When FeSi2 (110) with a Ni3Sn4 (001) overlayer is calculated with r2SCAN+rVV10, the shortest distance across the interface is 2.22 Å and the interface dipole barrier is -0.356 eV.

In experiments on unstrained CaGa4O7 (C2/c), the volume is 13.36 Å³/atom (diffraction). When CaGa4O7 (C2/c) (+1% uniaxial strain along [010]) is calculated with PBEsol, the volume per atom is 13.6 A^3/atom.

When LiYIn2Cl6 (P21/c) is calculated with r2SCAN+rVV10, the mean atoms-in-molecules (AIM) basin volume for Li is 3.7 Å3, the mean atoms-in-molecules (AIM) basin volume for Y is 13.6 Å3, the mean atoms-in-molecules (AIM) basin volume for In is 29.9 Å3 and the mean atoms-in-molecules (AIM) basin volume for Cl is 30.6 Å3.

We ran PET-OMAD-S (machine-learned potential) on PtZnIn (F-43m) and found that its VRH shear modulus G is 17.92 GPa, its E_VRH is 50.81 GPa, its elastic stiffness coefficient c11 is 126.7 GPa, its elastic stiffness coefficient c12 is 90.27 GPa, its elastic stiffness coefficient c44 is 17.73 GPa and its polycrystalline Poisson's ratio ν (Hill average) is 0.417.

When BaZnO2 (10-10) with a hexagonal BN (0001) overlayer is calculated with r2SCAN+rVV10, the work per unit area to separate the interface into two free surfaces is 0.591 J m⁻², the shortest distance across the interface is 1.52 Å and the interface dipole barrier is 1.87 eV.

We ran r2SCAN on Ag2PdP2O7 (C2/c) and found that its mean vibrational wavenumber of the Ag sublattice is 87 cm^-1, its mean vibrational wavenumber of the Pd sublattice is 186 cm^-1, its mean vibrational wavenumber of the P sublattice is 621 cm^-1 and its mean vibrational wavenumber of the O sublattice is 509 cm^-1.

When V6O5F19 (Cm) is calculated with r2SCAN+U+rVV10 shifted to the HSE06 gap, the long-wavelength limit of the optical refractive index n_∞ is 1.84, the high-frequency dielectric constant ε_∞ is 3.40, the index of refraction at 589 nm is 1.89, the birefringence in the long-wavelength limit is 0.085, the birefringence Δn at 589 nm is 0.094 and the Abbe coefficient is 27.

When TbHf2Co9 (R-3m) is calculated with r2SCAN, the ρ is 10.68 g cm⁻³, the energy above the lowest-energy combination of other phases is 29 meV atom⁻¹ and the Fermi-level density of states is 1.07 per eV per atom.

When Se on S's site in MgMo3S4 (P-1) (site 2i at 0.21 0.67 0.2, in the growth that favours it most) is calculated with r2SCAN with HSE06 band edges, the ΔE_f(q = 0) with the Fermi energy at the VBM is 0.20 eV.

We ran HSE06 on Ba2YMoO6 (I4/mmm) and found that its maximum absolute site-projected moment within Mo spheres is 0.50 μ_B.

We ran DD-RSH-CAM on Pd_i in Li2PdO2 (Immm) and found that its (2+/+) level relative to the valence band maximum is 0.98 eV, its (2+/+) level's depth below the conduction band minimum is 3.86 eV, its (+/0) level relative to the valence band maximum is 2.69 eV, its (+/0) level's depth below the conduction band minimum is 2.15 eV, its (0/-) level relative to the valence band maximum is 3.25 eV and its (0/-) level's depth below the conduction band minimum is 1.59 eV.

We ran vdW-DF-cx on SrCaSi (Pnma) and found that its E_form is -0.52 eV atom⁻¹.

When NbV3Cr4Al4 (P-3m1) (double counting: fixed, bands: r2scan, kelvin: 600) is calculated with r2SCAN+DMFT at 600 K with a fixed double counting, paramagnetic, the charge gap of the paramagnetic DMFT solution is 0.0 eV and the instantaneous on-site magnetic moment m_inst (DMFT) is 2.66 μ_B.

We ran HSE06 on CuNiSn (P4_2/mmc) and found that its DOS near E_F (about ±0.2 eV) is 0.281 states/eV per atom.

When SrRuCdH6 (Cm) is calculated with PBEsol (remark: doubtful: it relaxed to a cell whose proportions differ from the given one's by over 8%), the lowest optical-branch frequency at the BZ center (negative for an imaginary mode) is 90.06 cm^-1, the direction-averaged optical dielectric constant is 5.560 and the long-wavelength index of refraction (isotropic average) is 2.358.

We ran DD-r2SCANH with spin-orbit coupling on BaNiO3 (P6_3cm) and found that its calculated electronic band gap is 3.63 eV.